Simulation summary

PBEsol gives sodium iron trifluoride [No. 63] (-2% uniaxial strain along [010]) a unit cell dimension a of 2.963 Å, a cell length b of 10.25 Å, a unit-cell parameter c of 7.496 Å, a density ρ of 3.963 g cm⁻³, a mean distance to the closest neighbouring atom of 2.104 Å and a shortest Fe–X distance (X in the first shell) of 2.025 Å. Measurements on NaFeF3 (Cmcm) find a = 3.138, b = 10.209, c = 7.459 Å (on the paper's own axes).
r²SCAN gives tellurium replacing arsenic (next to 3 Al and 1 In) in Al3In5As2Sb6 [No. 6] (1 in 4) a unit cell dimension a of 9.088 Å, a cell length b of 4.491 Å, a unit-cell parameter c of 12.51 Å, an avg. dopant–NN distance (4 neighbors) of 2.847 Å and a change in average atomic volume of 2.479 %.